DFT results

| Crystal | Space group | Method | Result | observed |
|---|---|---|---|---|
| Mo10Si6C | P-31m | PET-OMat-S (machine-learned potential) | Hill-averaged shear modulus G_H 108.9 GPa; E_VRH 282.5 GPa; elastic stiffness constant C11 396.5 GPa; elastic stiffness constant C12 173.7 GPa; elastic stiffness constant C13 141.1 GPa; elastic stiffness constant C33 387.3 GPa | - |
| CdAt2 | R-3m | PET-MAD-S 1.6+D3(BJ) (machine-learned potential) | Hill-averaged shear modulus G_H 8.82 GPa; E_VRH 22.79 GPa; elastic stiffness constant C11 34.42 GPa; elastic stiffness constant C12 15.14 GPa; elastic stiffness constant C13 10.41 GPa; elastic stiffness constant C33 26.33 GPa | - |
| Rh5Fe | #123 | SevenNet-0 (machine-learned potential) | Hill-averaged shear modulus G_H 60.22 GPa; E_VRH 162.5 GPa; elastic stiffness constant C11 262.4 GPa; elastic stiffness constant C12 103.6 GPa; elastic stiffness constant C13 167.6 GPa; elastic stiffness constant C33 219.6 GPa | - |
| C12H18Cd2Cl4N6Se2 | #2 | rVV10 | Hill-averaged shear modulus G_H 4.97 GPa; E_VRH 13.46 GPa; VRH Poisson's ratio 0.355 | - |
| TaTi2Al4 | #139 | PET-OMAD-S (machine-learned potential) | Hill-averaged shear modulus G_H 73.82 GPa; E_VRH 183.2 GPa; elastic stiffness constant C11 217.5 GPa; elastic stiffness constant C12 98.16 GPa; elastic stiffness constant C13 70.16 GPa; elastic stiffness constant C33 167.1 GPa | - |
| Ti5MoCo4 | #123 | MACE-MPA-0 (machine-learned potential) | Hill-averaged shear modulus G_H 47.61 GPa; E_VRH 130.2 GPa; elastic stiffness constant C11 232.0 GPa; elastic stiffness constant C12 151.2 GPa; elastic stiffness constant C13 121.7 GPa; elastic stiffness constant C33 221.6 GPa | - |
| GaP | #136 | PBEsol | Hill-averaged shear modulus G_H 34.45 GPa; E_VRH 90.05 GPa; ΔE relative to the ZB phase 87.02 meV per atom; VRH Poisson's ratio 0.307; empirical-model Hv 5.202 GPa | GaP (F-43m): shear modulus 56.5 GPa, Young's modulus 142 GPa, Poisson's ratio 0.244 (isotropic average of measured elastic constants), Knoop hardness 8.34 GPa |
| SrTeH6 | #12 | SevenNet-0 (machine-learned potential) | Hill-averaged shear modulus G_H 11.21 GPa; E_VRH 29.64 GPa; highest Γ-point phonon frequency of the simulation cell 1704 cm^-1; VRH Poisson's ratio 0.322; v_L (polycrystal) 4.532 km s⁻¹; speed of sound (shear waves, polycrystal) 2.322 km s⁻¹ | - |